How well do first-principles methods describe rhombohedral Bi?

Lattice constant a. Calculations give 4.463 Å with r²SCAN0, 4.526 Å with DFT (PBEsol), 4.538 Å with AM05, 4.515 Å with r²SCAN+D3, 4.515 Å with hybrid DFT (HSE06), 4.535 Å with DFT (r2SCAN), 4.504 Å with PBE0, 4.584 Å with DFT (PBE), 4.55 Å with SCAN, 4.513 Å with revPBE+D3, 4.711 Å with vdW-DF2, 4.571 Å with rev-vdW-DF2, 4.624 Å with BEEF-vdW and 4.5 Å with DFT (LDA). In the lab it is 4.546 Å (rhombohedral, 298 K), 4.547 Å (X-ray diffraction) and 4.535 Å (A7, hexagonal axes).

Heat capacity at 300 K. Calculations give 25 J/(K mol Bi) with r²SCAN+rVV10, 25 J/(K mol Bi) with r²SCAN+rVV10, quasi-harmonic to first order, at constant pressure, with the electrons' part, if any, 24.89 J/(K mol Bi) with PET-OMAD-S (machine-learned potential) and 25.03 J/(K mol Bi) with DFT (PBEsol). Experiment gives 25.52 J/(mol K) (heat capacity, α-As type, 298 K), 25.9 J/(mol K) (heat capacity, 293 K, listed as c_v) and 25.7 J/(mol K) (heat capacity, 293 K).

C13. Calculations give 15.76 GPa with PET-OMat-S (machine-learned potential), 9.6 GPa with BLYP, 19.54 GPa with DFT (PBE), 28 GPa with PBE+D3, 23.3 GPa with rev-vdW-DF2, 15.5 GPa with revPBE, 27.31 GPa with DFT (PBEsol), 21 GPa with PBE0, 20.2 GPa with r²SCANh, 19.5 GPa with DFT (r2SCAN), 29.41 GPa with DFT (LDA), 22.8 GPa with optB88-vdW, 16.8 GPa with BEEF-vdW and 31.7 GPa with HSE06+D3. Measurements give 24.7 GPa (single crystal, ultrasonic pulse echo).

Bulk modulus. Calculations give 31.6 GPa with rVV10, Reuss's bound, as under hydrostatic pressure, 34.8 GPa with r²SCAN+rVV10, 26.2 GPa with PBE, Reuss's bound, as under hydrostatic pressure, 26.6 GPa with PBE0, Reuss's bound, as under hydrostatic pressure, 30.9 GPa with PBE0, 46.2 GPa with HSE06+D3, 36.5 GPa with HSEsol, Reuss's bound, as under hydrostatic pressure, 37.6 GPa with PBEsol, Reuss's bound, as under hydrostatic pressure, 24.4 GPa with r²SCAN, Reuss's bound, as under hydrostatic pressure, 33.3 GPa with rVV10, 42.76 GPa with DFT (LDA), 29.1 GPa with DFT (PBE), 39.02 GPa with DFT (PBEsol) and 28.8 GPa with DFT (r2SCAN). Measurements give 32 GPa (298 K), 31.5 GPa (300 K), 30 GPa and 31.3 GPa (cast).

Highest zone-center phonon (calculated without LO-TO splitting). Calculations give 117 cm⁻¹ with HSE12s, 110 cm⁻¹ with r²SCAN+rVV10, 101 cm⁻¹ with DFT (PBE), 97.51 cm⁻¹ with DFT (PBEsol), 116.8 cm⁻¹ with hybrid DFT (HSE06), 97.61 cm⁻¹ with DFT (LDA), 109 cm⁻¹ with PET-MAD-S 1.6 (machine-learned potential), 111.7 cm⁻¹ with vdW-DF, 121.2 cm⁻¹ with HSE12, 106 cm⁻¹ with BEEF-vdW, 95 cm⁻¹ with PET-OMat-S (machine-learned potential), 113.8 cm⁻¹ with DFT (r2SCAN), 108.7 cm⁻¹ with SevenNet-l3i5 (machine-learned potential) and 91.35 cm⁻¹ with PET-OMAD-S (machine-learned potential). Measurements give 98 cm⁻¹ (rhombohedral (A7), Raman).

Shear modulus. Calculations give 15.79 GPa with DFT (LDA), 6.93 GPa with MACE-MPA-0 (machine-learned potential), 14.5 GPa with r²SCANh, 11.5 GPa with DFT (PBE), 15 GPa with r²SCAN+D4, 17 GPa with r²SCAN+rVV10, 8.64 GPa with LAK, 13.9 GPa with DFT (r2SCAN), 10.1 GPa with revPBE, 14.59 GPa with DFT (PBEsol), 11.5 GPa with BEEF-vdW, 8.96 GPa with RPBE, 11.02 GPa with PET-OMat-S (machine-learned potential) and 16.3 GPa with PBE0. In the lab it is 12 GPa (static) and 12.2 GPa (polycrystal, 298 K).